When CoZr2 (I4/mcm, tetragonal) is calculated with SCAN+rVV10, the calculated band gap is 0.0 eV. In the lab, it shows a band gap of 0 eV (a metal, no gap).
When paramontroseite VO2 (Pnma) (-0.8% biaxial strain in the (010) plane) is calculated with MACE-MPA-0 (machine-learned potential) (remark: doubtful: it relaxed to a cell whose proportions differ from the given one's by over 8%), the volume is 11 Å³ per atom. In the lab, unstrained VO2 (Pnma) shows a volume of 11.21 Å³/atom (diffraction).
When CsLiTe3Zn2 (P42/mmc, tetragonal) is calculated with r2SCAN+rVV10, the shear modulus is 8 GPa and the Young's modulus is 23 GPa.
We ran r2SCAN+rVV10 on glassy La2O3–ZrO2–GeO2 (34.2 mol% La2O3, 56.4 mol% ZrO2, 9.4 mol% GeO2) (remark: a learned potential made the glass) and found that its mean Born charge (Ge) is 3.43 e, its mean Born charge (La) is 4.16 e, its mean Born charge (O) is -2.53 e and its mean Born charge (Zr) is 4.86 e.
We ran r2SCAN on Ca3PdRh (Fmmm, orthorhombic) and found that its energy of formation is -0.4 eV per atom.
We ran r2SCAN on CdI2-type IrTe2 and found that its highest phonon energy is 21 meV.
We ran SCAN on In2Si (Fm-3m, cubic) (remark: doubtful) and found that its density of states within about 0.2 eV of the Fermi level is 0.201 states/eV per atom.
When Ba3O13P4 (P-1, triclinic) is calculated with r2SCAN, the highest phonon frequency is 1265 cm-1, the highest longitudinal phonon frequency at gamma is 1265 cm-1, the mean phonon frequency is 466 cm-1, the Debye temperature of the mean phonon frequency is 893 K, the widest phonon gap is 121 cm-1 and the zero point energy is 86.6 meV/atom.
When FrLi3Po2 (C2/m, monoclinic) is calculated with r2SCAN+rVV10, the volume is 32 Å³ per atom.
When F8TlV (Amm2, orthorhombic) (on the lattice of TlNbF8) is calculated with HSE06, the mean distance to the nearest neighbour is 1.906 Å and the mean distance from the V site to its 6 nearest neighbours is 1.795 Å.
When FeB-type NiY(001) surface (outermost layer NiY, subsurface NiY) is calculated with r2SCAN, the outer atoms move out from slab middle (Y) is -0.05 Å and the outer atoms move out from slab middle (Ni) is -0.37 Å.
When Ga2HfTi (P4/mmm, tetragonal) is calculated with PBEsol, the energy of formation is -0.5 eV per atom.
When antiperovskite AlLa3N is calculated with r2SCAN, the superconducting gap is 0.017 meV, the London penetration depth is 70 nm, the coherence length is 4400 nm, the Sommerfeld coefficient with phonon enhancement is 7.3 mJ/(K² mol of formula units), the states of both spins at Fermi level is 0.45 per eV per atom and the plasma energy is 3.3 eV.
We ran r2SCAN on HgIr2S4 (Fd-3m, cubic) and found that its calculated least direct gap is 1.15 eV and its calculated band gap with spin-orbit coupling is 1.03 eV.
We ran r2SCAN on AlAuS2 (Cc, monoclinic) and found that its calculated least direct gap is 2.48 eV and its calculated band gap with spin-orbit coupling is 1.55 eV.
We ran HSE06 on GeMnO2 (P21, monoclinic) and found that its sizes of the largest moments within atomic spheres (Mn) is 4.03 μB.